Simulation summary

When a triclinic Bi2MnScO6(110) slab [P-1] is calculated with r²SCAN, the surface ionization energy is 3.69 eV.
We ran HSE on cubic Pt3Au [Pm-3m] (remark: doubtful: it includes the strain energy of another functional's geometry) and found that its formation energy is 0.02 eV/atom.
We ran r²SCAN on tetragonal Ag2Au5Zn [I4/mmm] and found that its wavelength (dip in reflectance) is 440 nm and its reflectance (dip in reflectance) is 42 %.
We ran r²SCAN+rVV10 on hexagonal LaZn5(10-10) on top of trigonal BaSb2O6(10-12) and found that its shortest distance across is 2.02 Å and its interface dipole is -0.809 eV.
We ran r²SCAN+rVV10 on CaLa2O2 [I4/mmm] and found that its shear modulus is 20.5 GPa, its Young's modulus is 50.2 GPa, its Poisson ratio is 0.23, its density is 3.87 g/cm³, its hydrostatic bulk modulus is 27.2 GPa and its universal anisotropy index is 1.5.
We ran GGA-PBE on jacobsite (MnFe2O4) and found that its calculated band gap is 0.00 eV. Experiment gives MnFe2O4 (Fd-3m) a band gap of 1.5 eV (nanostructure, 6 nm, diffuse reflectance).
When triclinic ZnInGaTeSe3 [P1] (temperature: 600 K) is calculated with r²SCAN+rVV10, the median free path (heat carriers) is 43 nm, the median speed (heat carriers) is 1.9 km/s and the median lifetime (heat carriers) is 20 ps.
When Fe9Co7 [Pm-3m] is calculated with GGA-PBEsol, the bulk modulus is 222 GPa.
When cubic BP(100) on top of hexagonal AlN(10-10), coincidence cell 3 is calculated with r²SCAN+rVV10, the shortest distance across is 1.70 Å.
We ran SCAN on monoclinic Sm2O3 and found that its lattice constant a is 14.181 Å, its lattice constant b is 3.607 Å, its lattice constant c is 8.828 Å and its cell angle β is 99.99 degrees. Experimentally, it has a = 14.16, b = 3.621, c = 8.84 Å (powder X-ray diffraction, on the paper's own axes).
When tetragonal YPt5Te [P4/mmm] is calculated with HSE, the volume is 18.2 Å³/atom.
When the 119Sn Mössbauer spectrum of Ca2MgPt4Sn3 [P-4m2] is calculated with r²SCAN, the mean isomer shift against CaSnO3 or SnO2 is 1.60 mm/s.
We ran r²SCAN+rVV10 on triclinic C24H20Br2N2O4 [P-1] and found that its quadrupole coupling size (Br) is 545 MHz and its highest NQR line (Br) is 273 MHz.
We ran r²SCAN on tetragonal RhPdZnAl [P4mm] (at a pressure of 3 GPa) and found that its density of states within about 0.2 eV of the Fermi level is 0.283 states/eV per atom and its mean Fermi velocity is 6.357 10⁵ m/s.
We ran r²SCAN+rVV10 on monoclinic KSeBr3 [P21/m] and found that its mean Bader charge (K) is 0.85 e, its mean Bader charge (Se) is 0.35 e and its mean Bader charge (Br) is -0.40 e.
When orthorhombic InAl3AsBi3 [Amm2] (using the InAl3AsSb3 cell parameters) is calculated with rev-vdW-DF2, the lowest optical phonon at the zone centre (negative if imaginary) is 25.57 cm⁻¹.